DFT results

- rock-salt CTa [Fm-3m, No. 225]: LDA average volume per atom 10.8 Å^3/atom; vs lab value: volume 11.04 Å³/atom (diffraction)
- Sr2ZnN2 [I4/mmm]: r²SCAN+rVV10 DOS effective mass of electrons m_de 0.51 mₑ, smallest principal value of the conduction-band effective mass tensor 0.24 mₑ, maximum directional electron effective mass 0.74 mₑ, energy of the next band above the CBM at the same k-point, relative to the CBM 1.43 eV, m*_DOS,h 3.72 mₑ, effective hole mass m_h* along the direction of smallest mass 0.73 mₑ
- NbVB [Cmcm]: r2SCAN (remark: the magnetic order is undecided) total magnetic moment per atom 0.00 μB/atom
- Ca6MgAg2 [Immm]: r2SCAN formation energy per atom -0.17 eV per atom
- Li2Fe2(SO4)2F3 [R3], element: Li: r²SCAN+U mean binding energy of lithium in the compound 4.44 eV per atom, average potential vs. Li metal for complete Li removal 4.44 V, volume change upon lithium uptake relative to the lithium-free structure 3.2 %, energy above competing phases after complete Li removal 73 meV/atom, voltage averaged over the extraction of all lithium 4.44 V
- Ba2MgO6Te [Fm-3m, No. 225]: HSE06 computed minimum direct band gap 3.935 eV
- Li2Si4O9 [P-1]: r²SCAN+rVV10 total magnetic moment per atom 0.00 μB/atom
- LiO2Ta [R3m, No. 160], temperature: 300: Boltzmann equation in PET-MAD, on a structure that the potential relaxed and DFT didn't average κ_L at 300 K (MLIP, BTE) 21.05 W m⁻¹ K⁻¹, largest principal value of the lattice thermal conductivity tensor at 300 K (machine learning interatomic potential, phonon BTE) 28.19 W m⁻¹ K⁻¹, lowest directional lattice thermal conductivity at 300 K from the Boltzmann transport equation with a machine-learning interatomic potential 6.78 W m⁻¹ K⁻¹, MLIP-based Boltzmann-transport lattice thermal conductivity anisotropy (highest/lowest direction) at 300 K 4.16, κ_L,avg (300 K, isotopically pure, BTE, MLIP) 21.12 W m⁻¹ K⁻¹, average fractional linewidth Γ/ω at T = 300 K from the phonon BTE with an ML potential 2.4 %
- w-BN [P63mc], at 10 GPa: HSE06@PBE computed E_gap 6.53 eV; vs lab value: BN (hexagonal, P63/mmc) at ambient pressure: band gap 5.8 eV (direct)
- Be2CF2O3 [Cmm2, No. 35]: r2SCAN density ρ 1.96 g/cm^3, energy relative to competing phases 12 meV/atom, cohesive energy (E_coh) 5.78 eV per atom
- CuIr [P-3m1, No. 164]: SevenNet-0 (machine-learned potential) bulk elastic modulus 223 GPa
- Mn2NaSSb [P4mm, No. 99]: HSE06 computed minimum direct band gap 1.60 eV
- Ge2NCl [Pmn21], sheet, 1 layer: rev-vdW-DF2 cleavage energy 0.29 J/m^2
- LuPtSn [Pnma, No. 62], element: Sn: PBEsol, harmonic single-axis r.m.s. vibration amplitude of tin at 298 K calculated with the PBEsol functional 0.085 Å
- 3R-S2W: r²SCAN+D4 density ρ 7.53 g/cm^3, energy relative to competing phases -920 meV/atom; vs lab value: density 7.73 g/cm³ (3R)
- wurtzite InAs [P63mc], neutral As interstitial, 36-atom cell, As-rich: PBEsol formation enthalpy 2.20 eV
- NaHSO4·H2O [Cc]: r2SCAN average volume per atom 10.9 Å^3/atom; vs lab value: volume 10.83 Å³/atom (diffraction)
- O4Pt2Rh [P42/mmc, No. 131]: r2SCAN density ρ 10.69 g/cm^3, cohesive energy (E_coh) 4.64 eV per atom, DOS at the Fermi level 0.571 per eV per atom
- AlO6Sc3 [Cmc21, No. 36]: PBE computed minimum direct band gap 4.17 eV
- N2NbTa [P-6m2, No. 187], +1.5% biaxial strain parallel to (0001): PBE computed E_gap 0.00 eV
- CrF2I2Rb [P4/mmm, No. 123]: r²SCAN+rVV10 density ρ 4.66 g/cm^3, energy relative to competing phases 144 meV/atom, cohesive energy (E_coh) 3.51 eV per atom
- Bi2OSrTi2 [P4/mmm, No. 123]: PBEsol+DMFT at 600 K with a fixed double counting, paramagnetic paramagnetic DMFT band gap 0.0 eV, correlation-induced mass enhancement calculated with DMFT 1.4, Sommerfeld constant per formula unit calculated within DMFT 12.6 mJ/(mol K²), highest DMFT-calculated instantaneous local moment along the quantization axis 1.56 μB, largest long-lived local moment of the paramagnet along a single axis from dynamical mean-field theory 0.3 μB
- Al2Ti [Immm, No. 71]: PBEsol lowest ω_opt(Γ) (< 0 if imaginary) 221.0 cm-1
- AgPd2Sn [P-6m2, No. 187]: PET-OMat-S (machine-learned potential) formation energy per atom -0.20 eV per atom